First-principles data

1. MgCd₃Se₂Te₂ in #156: GGA-PBE a-axis length 4.504 Å, lattice constant c 14.66 Å, mass per unit volume 4.993 g/cm^3, mean distance to the closest neighbouring atom 2.718 Å, minimum distance between any two atoms 2.599 Å
2. WMoB₄ in #187, vanadium-for-W substitution, with 25% vanadium: GGA-PBE a-axis length 3.007 Å, lattice constant c 13.93 Å, average bond length at the dopant site (10 nearest neighbors) 2.264 Å, change in average atomic volume -1.193 %
3. In₃GaP₄ in #160, Se-for-P substitution (SeP) (site 2 of 4), with 6.25% selenium: r²SCAN a-axis length 4.130 Å, lattice constant c 40.22 Å, average bond length at the dopant site (4 nearest neighbors) 2.662 Å, change in average atomic volume 1.726 %
4. TaMo in #65, Nb-for-Mo substitution (NbMo), with 25% niobium: GGA-PBEsol a-axis length 3.219 Å, unit cell dimension b 4.643 Å, lattice constant c 4.456 Å, average bond length at the dopant site (8 nearest neighbors) 2.787 Å, change in average atomic volume 1.743 %
5. SrGaSiH in P3m1, +1% biaxial strain in the (0001) plane: GGA-PBEsol a-axis length 4.191 Å, lattice constant c 4.796 Å, mass per unit volume 4.244 g/cm^3, minimum first-shell coordination distance d_min of Sr 2.454 Å, longest Sr–neighbour distance in the first coordination sphere 2.454 Å, ε⊥ (normal to the (0001) plane) -0.918 % [lab value: unstrained SrGaSiH (P3m1): a = 4.188, c = 5.003 Å (diffraction)]
6. InAlN2 in R3m, +1.6% biaxial strain in the (0001) plane: GGA-PBEsol a-axis length 3.354 Å, lattice constant c 16.26 Å, mass per unit volume 5.341 g/cm^3, mean distance to the closest neighbouring atom 1.962 Å, minimum first-shell coordination distance d_min of N 1.864 Å, longest N–neighbour distance in the first coordination sphere 2.179 Å
7. 2H-SnS2 in P-3m1, -1.5% biaxial strain in the (0001) plane: PBE+D3(BJ) a-axis length 3.613 Å, lattice constant c 5.865 Å, mass per unit volume 4.579 g/cm^3, mean distance to the closest neighbouring atom 2.568 Å, minimum first-shell coordination distance d_min of Sn 2.568 Å, longest Sn–neighbour distance in the first coordination sphere 2.568 Å [lab value: unstrained SnS2 (hP3, P-3m1): a = 3.64 Å; unstrained SnS2 (hexagonal, P-3m1): density 4.5 g/cm³]
8. Ga (gallium) in #64: GGA-PBEsol a-axis length 4.527 Å, unit cell dimension b 7.579 Å, lattice constant c 4.451 Å, mass per unit volume 6.065 g/cm^3, mean distance to the closest neighbouring atom 2.480 Å [lab value: a = 4.523, b = 7.661, c = 4.524 Å (diffraction, on the paper's own axes), density 5.907 g/cm³ (orthorhombic, 293 K)]
9. moissanite-6H (silicon carbide), under uniaxial strain of +1.6% in the [0001] direction: GGA-PBEsol a-axis length 3.076 Å, lattice constant c 15.36 Å, mass per unit volume 3.174 g/cm^3, mean distance to the closest neighbouring atom 1.890 Å, minimum first-shell coordination distance d_min of C 1.889 Å, longest C–neighbour distance in the first coordination sphere 1.917 Å [lab value: unstrained SiC (6H, P63mc): a = 3.07 Å (300 K); unstrained SiC (α (6H), P63mc): density 3.2 g/cm³]
10. ZrPdTe₄ in #10: rev-vdW-DF2 a-axis length 6.313 Å, unit cell dimension b 4.009 Å, lattice constant c 6.542 Å, mass per unit volume 7.106 g/cm^3, mean distance to the closest neighbouring atom 2.801 Å, interaxial angle β in the conventional cell 92.50 °
11. zinc blende gallium arsenide: GGA-PBEsol a-axis length 5.661 Å, mass per unit volume 5.296 g/cm^3, mean distance to the closest neighbouring atom 2.451 Å, minimum first-shell coordination distance d_min of As 2.451 Å, longest As–neighbour distance in the first coordination sphere 2.451 Å [lab value: a = 5.653 Å (zincblende, table headed low temperature), density 5.32 g/cm³ (cubic, 298 K)]
12. C (carbon) in #227: GGA-PBEsol a-axis length 3.557 Å, mass per unit volume 3.546 g/cm^3, mean distance to the closest neighbouring atom 1.540 Å, minimum first-shell coordination distance d_min of C 1.540 Å, longest C–neighbour distance in the first coordination sphere 1.540 Å [lab value: a = 3.56 Å (diamond), density 3.51 g/cm³ (cubic)]
13. AlB₂N₃ in #119, +1.6% isotropic strain within the (001) plane: GGA-PBEsol a-axis length 2.750 Å, lattice constant c 11.81 Å, mass per unit volume 3.369 g/cm^3, mean distance to the closest neighbouring atom 1.659 Å, minimum first-shell coordination distance d_min of B 1.622 Å, longest B–neighbour distance in the first coordination sphere 1.631 Å
14. TiMoN in I-4m2: GGA-PBEsol a-axis length 4.202 Å, lattice constant c 7.947 Å, mass per unit volume 7.470 g/cm^3, mean distance to the closest neighbouring atom 2.060 Å
15. TiSe₂ (titanium diselenide), Zr-for-Ti substitution (ZrTi) in a sheet, 1 in every 12 substituted: GGA-PBE a-axis length 3.562 Å, thickness between the outermost atoms 3.163 Å, average bond length at the dopant site (6 nearest neighbors) 2.668 Å, per-atom area change ΔA/A0 1.231 %
16. bcc tungsten, -1% isotropic strain within the (111) plane: GGA-PBEsol a-axis length 3.143 Å, mass per unit volume 19.67 g/cm^3, mean distance to the closest neighbouring atom 2.710 Å, minimum first-shell coordination distance d_min of W 2.710 Å, longest W–neighbour distance in the first coordination sphere 2.757 Å, ε⊥ (normal to the (111) plane) 0.920 % [lab value: unstrained W (Im-3m): a = 3.16 Å (powder, Debye-Scherrer X-ray diffraction); unstrained W (cubic, Im-3m): density 19.3 g/cm³]
17. Co₂AlO₄ in #74, Zn-for-Co substitution (ZnCo) (4-fold site), 1 in every 8 substituted: GGA-PBE a-axis length 5.737 Å, unit cell dimension b 5.771 Å, lattice constant c 8.140 Å, average bond length at the dopant site (4 nearest neighbors) 1.967 Å, change in average atomic volume 0.370 %
18. rock salt tantalum carbide, 5 GPa: GGA-PBEsol a-axis length 4.418 Å, mass per unit volume 14.86 g/cm^3, mean distance to the closest neighbouring atom 2.209 Å, minimum first-shell coordination distance d_min of Ta 2.209 Å, longest Ta–neighbour distance in the first coordination sphere 2.209 Å, volumetric strain -1.400 % [lab value: TaC (NaCl type, Fm-3m) at ambient pressure: density 14.65 g/cm³ (X-ray); TaC (fcc, Fm-3m) at ambient pressure: a = 4.46 Å]
19. Li₂CaGeO₄ (lithium calcium germanate) in #121, +1.5% isotropic strain within the (001) plane: GGA-PBEsol a-axis length 5.197 Å, lattice constant c 6.435 Å, mass per unit volume 3.643 g/cm^3, mean distance to the closest neighbouring atom 1.904 Å, minimum first-shell coordination distance d_min of O 1.776 Å, longest O–neighbour distance in the first coordination sphere 1.973 Å [lab value: unstrained Li2CaGeO4 (I-42m): a = 5.141, c = 6.595 Å]
20. fluorite-type nickel disilicide, 6 GPa: GGA-PBEsol a-axis length 5.327 Å, mass per unit volume 5.048 g/cm^3, mean distance to the closest neighbouring atom 2.307 Å, minimum first-shell coordination distance d_min of Ni 2.307 Å, longest Ni–neighbour distance in the first coordination sphere 2.307 Å, volumetric strain -3.421 % [lab value: NiSi2 (Fm-3m) at ambient pressure: density 4.83 g/cm³; NiSi2 (cubic, Fm-3m) at ambient pressure: a = 5.406 Å]
21. vacancy-ordered double perovskite cesium hexachlorostannate: r²SCAN a-axis length 10.46 Å, mass per unit volume 3.470 g/cm^3, mean distance to the closest neighbouring atom 2.731 Å, minimum first-shell coordination distance d_min of Cs 3.700 Å, longest Cs–neighbour distance in the first coordination sphere 3.700 Å [lab value: a = 10.37 Å (K2PtCl6 type (J1_1))]
22. double perovskite Ba₂MnMoO₆ in #225, Rb-for-Ba substitution (RbBa), with 12.5% rubidium: r²SCAN a-axis length 8.140 Å, average bond length at the dopant site (12 nearest neighbors) 2.924 Å, change in average atomic volume -1.700 %
23. wurtzite AlN in P63mc, -2.25% uniaxial strain along [11-20]: GGA-PBEsol a-axis length 3.113 Å, lattice constant c 5.011 Å, mass per unit volume 3.286 g/cm^3, mean distance to the closest neighbouring atom 1.881 Å, minimum first-shell coordination distance d_min of N 1.881 Å, longest N–neighbour distance in the first coordination sphere 1.902 Å [lab value: unstrained AlN (P63mc): a = 3.112, c = 4.982 Å (300 K); unstrained AlN (wurtzite, P63mc): density 3.26 g/cm³ (300 K)]
24. GaAlN₂ in #156, Ge-for-Al substitution (GeAl), 1 in every 9 substituted: GGA-PBEsol a-axis length 3.159 Å, lattice constant c 5.131 Å, average bond length at the dopant site (4 nearest neighbors) 1.938 Å, change in average atomic volume 1.525 %